Calculated properties

cubic Ru<sub>2</sub>Si (No. 225)
functional: GGA-PBEsol
bulk modulus K: 239 GPa

triclinic CuEu<sub>2</sub>O<sub>14</sub>S<sub>2</sub>Te<sub>2</sub> (No. 2)
functional: r²SCAN
bulk modulus K: 55 GPa

monoclinic ordered Sc<sub>2</sub>Te<sub>2.5</sub>Se<sub>0.5</sub> (No. 12)
functional: r²SCAN
bulk modulus K: 39 GPa

half-Heusler NiSbSc (No. 216)
functional: r²SCAN
bulk modulus K: 113 GPa

Zn2Cd3SSe4 (Imm2)
functional: GGA-PBEsol
bulk modulus K: 58 GPa

Cu2SiSe3 (Imm2)
functional: r²SCAN
bulk modulus K: 72 GPa

Li4Y3InF16 (P-4)
functional: r²SCAN
bulk modulus K: 90 GPa

cubic Bi<sub>12</sub>CaIr<sub>4</sub> (No. 204)
functional: r2SCAN+rVV10
bulk modulus K: 87 GPa

RuB2-type B<sub>2</sub>Os
functional: r²SCAN
bulk modulus K: 324 GPa
measured: bulk modulus 343 GPa (equation of state)

monoclinic Bi<sub>2</sub>Cl<sub>3</sub>FeO<sub>7</sub>Se<sub>2</sub> (No. 11)
functional: r2SCAN+U+rVV10
bulk modulus K: 48 GPa

tetragonal Cl<sub>4</sub>FTiTl<sub>2</sub> (No. 123)
functional: SevenNet-l3i5 (machine-learned potential)
bulk modulus K: 18 GPa

orthorhombic Cu<sub>2</sub>O<sub>3</sub>Zn (No. 59)
functional: r²SCAN
bulk modulus K: 106 GPa